Sr3Ga3SbSi2O14 in P321 by r2SCAN -> bulk modulus 111 GPa
PtMoS$_{4}$ in C2/m, No. 12 by rev-vdW-DF2 -> bulk modulus 54 GPa
delafossite YCuO$_{2}$ in R$\bar{3}$m, No. 166 by MACE-MPA-0 (machine-learned potential) -> bulk modulus 119 GPa
Au5Cu3 in I4mm by PBEsol -> bulk modulus 171 GPa
InGaB$_{2}$P$_{4}$ in Amm2, No. 38 by PET-MAD-S 1.6 (machine-learned potential) -> bulk modulus 107 GPa
BaSrAs$_{2}$ in P$\bar{6}$2m, No. 189 by r2SCAN+rVV10 -> bulk modulus 40 GPa
α-AgGaO$_{2}$ by PBE+D3 -> bulk modulus 146 GPa; vs experiment: bulk modulus 169 GPa (3-layer polytype, powder, synchrotron XRD to 9.7 GPa)
Tutton salt Tl$_{2}$Cu(SO$_{4}$)$_{2}$·6H$_{2}$O by r2SCAN -> bulk modulus 28 GPa
K$_{2}$Ni(CN)$_{4}$ in P2$_{1}$/c, No. 14 by r2SCAN -> bulk modulus 16 GPa
Mg$_{3}$BeSe$_{4}$ in P$\bar{4}$3m, No. 215 by r2SCAN -> bulk modulus 57 GPa
Y$_{3}$IrO$_{7}$ in Cmcm, No. 63 by r2SCAN -> bulk modulus 177 GPa
Au3HfTe4 in P-43m by r2SCAN+rVV10 -> bulk modulus 32 GPa
MgZn$_{2}$MoN$_{4}$ in I$\bar{4}$2m, No. 121 by r2SCAN -> bulk modulus 150 GPa
Mg$_{2}$RuSi$_{2}$ in C2/m, No. 12 by r2SCAN -> bulk modulus 101 GPa
Sc$_{3}$HfSn$_{8}$ in C222, No. 21 by r2SCAN -> bulk modulus 77 GPa
α-quartz-type GaAsO$_{4}$ by r2SCANh -> bulk modulus 37 GPa